DFT results

We ran DFT (r2SCAN) on LuPaO4 (P4/mmm) and found that its hole mass (in the ab plane) is 0.75 m_e and its hole mass (along c) is 3.3 m_e. We ran r²SCAN and r²SCAN+rVV10 on Sr5P8 (C2/m) and found that its electronic permittivity is 7.89, its ionic permittivity is 9.24, its refractive index is 2.81, its birefringence is 0.012, its reflectance below the gap is 0.225 and its electronic polarisability is 55.4 Å³ per formula unit. When monoclinic CaV2(PO4)2 (C2/c, monoclinic) is calculated with r²SCAN+U, the electron density of states mass is 1.2 m_e, the effective density of conduction states at 300 K is 3.4e+19 per cm³, the distance to the next conduction band of its spin is 0.00 eV, the distance to the conduction bottom of the other spin is 0.51 eV, the hole density of states mass is 20 m_e and the effective density of valence states at 300 K is 2.2e+21 per cm³. We ran DFT (r2SCAN) on orthorhombic intermetallic Ni5Al (Cmmm, orthorhombic) and found that its states at the Fermi level per eV per atom of its element (Ni 3d) is 0.68 and its states at the Fermi level per eV per atom of its element (Al 3p) is 0.15. We ran DFT-LDA on MnP-type platinum monogermanide ((100) biaxial strain, ε = -1.5%) and found that its theoretical band gap is 0.00 eV. Experiment gives unstrained PtGe (B31, Pnma) a band gap of 0 eV (a metal, no gap). When a dilute Si impurity in rhombohedral Sc4SeS2 (R-3m, rhombohedral) is calculated with DFT (r2SCAN) (remark: it replaces Se), the heat of solution at saturation is 0.30 eV and the change of volume is 0.3 Å³ per solute atom. When tetragonal tin platinum sulfide SnPtS4 (P-4m2, tetragonal) is calculated with PET-OMat-S (machine-learned potential), the volume is 22.8 Å³ per atom. When orthorhombic thallium yttrium sulfide TlY6S4 (Cmcm, orthorhombic) is calculated with DFT (r2SCAN), the shear modulus is 44 GPa and the Young's modulus is 111 GPa. We ran r²SCAN+U on monoclinic CoP2O6 (cobalt metaphosphate) (C2/c, monoclinic) (remark: without LO-TO splitting) and found that its highest zone-center phonon is 1330 cm⁻¹. When conduction-band electrons in orthorhombic cesium palladium selenide Cs2Pd3Se4 (Fmmm, orthorhombic) is calculated with r²SCAN + spin-orbit coupling (remark: The undoped crystal's own electrons and holes change the coefficient by 10 μV/K or more up to 10¹⁸ per cm³ at 900 K, and the second set's often at heavier doping and lower temperature too. Those values hang on the gap, and on giving electrons and holes the same relaxation time. r2SCAN usually makes a gap too narrow. HSE06 gives these bands a gap of 1.80 eV), the Seebeck coefficient at 300 K (doping 1e+18 per cm³) is -647 μV/K, the Seebeck coefficient at 300 K (doping 1e+19 per cm³) is -449 μV/K, the Seebeck coefficient at 300 K (doping 1e+20 per cm³) is -258 μV/K and the Seebeck coefficient at 300 K (doping 1e+21 per cm³) is -90 μV/K. When orthorhombic LiZnInAsP (Pmm2, orthorhombic) is calculated with DFT (r2SCAN), the electron mass in the lightest direction is 0.08 mₑ, the electron mass in the heaviest direction is 0.11 mₑ, the density-of-states mass of the electrons is 0.09 mₑ, the electrons' distance to the next band at their edge is 0.74 eV, the electrons' least distance to the next band, among the states near their edge is 0.67 eV and the distance from the electrons' edge to the other spin's is 0.00 eV. When orthorhombic lanthanum tin arsenide La2SnAs (Cmcm, orthorhombic) is calculated with r²SCAN+rVV10, the colour CIELAB (L*) is 69, the colour CIELAB (a*) is 0.00, the colour CIELAB (b*) is 1 and the colour CIELAB (C*) is 1. We ran r²SCAN shifted to the HSE06 gap on monoclinic Ca2N2At (C2/c, monoclinic) and found that its onset of direct absorption at 10 per μm is 1.46 eV and its efficiency of an ideal solar cell 0.5 μm thick by direct absorption is 24.0 %. We ran PET-MAD-S 1.6 (machine-learned potential) on orthorhombic intermetallic WNb2Mo3 (Amm2, orthorhombic) and found that its lowest optical phonon at the zone centre (negative if imaginary) is 113.2 cm⁻¹. When monoclinic Na2MgGeO4 (Pc, monoclinic) is calculated with DFT (r2SCAN), the formation energy is -2.21 eV per atom. We ran r²SCAN+rVV10 on SnSb4Te7 (P-3m1) and found that its energy above hull is 0.0 meV/atom, its cohesive energy is 2.84 eV/atom, its density is 6.36 g/cm³ and its formation energy with spin-orbit coupling is -0.148 eV/atom. When SnSb4Te7 (P-3m1) is measured, the formation enthalpy is -202.4 kJ/mol, or -0.1748 eV/atom (powder, 298 K, EMF of concentration cells). We ran DFT (r2SCAN) on rhombohedral intermetallic MnCo2Al4 (R-3m, rhombohedral) and found that its width of hyperbolic range is 0.33 eV and its mean interband ε2 from 800 to 2500 nm is 26. When Al replacing Pb in rhombohedral nickel lead platinum oxide Ni2PbPtO6 (R3, rhombohedral) (1/4 substitution) is calculated with DFT (PBEsol), the lattice constant a is 5.166 Å, the lattice constant c is 13.79 Å, the mean distance from the doped site to its 6 nearest neighbours is 2.006 Å and the change in volume per atom is -3.419 %. When TlAgSe (Pnma) is calculated with DFT (r2SCAN), the hole mass (along b) is 0.61 m_e, the hole mass (along c) is 0.71 m_e and the hole mass (along a) is 0.79 m_e. We ran r²SCAN+DMFT at 600 K on ZnNi2O4 (I41/a) and found that its share of one kind of magnetic ion in the states at the poorer edge of the gap by DMFT is 54 %. We ran r²SCAN+U on monoclinic strontium chromium fluoride SrCrF6 (C2/m, monoclinic) and found that its formation energy is -3.31 eV per atom. We ran HSE06+BSE on LiZnSbO4 (I-4) and found that its binding energy of the lowest direct exciton is 0.781 eV, its energy of the lowest bright exciton is 3.200 eV and its refractive index at 589 nm with excitons is 1.937. We ran DFT (r2SCAN) on monoclinic intermetallic Sr2IrZn2 (C2/m, monoclinic) and found that its bulk modulus is 43 GPa. We ran r²SCAN+rVV10 on rhombohedral strontium silver antimonide SrAg4Sb2 (R-3m, rhombohedral) and found that its shear modulus is 14 GPa and its Young's modulus is 38 GPa.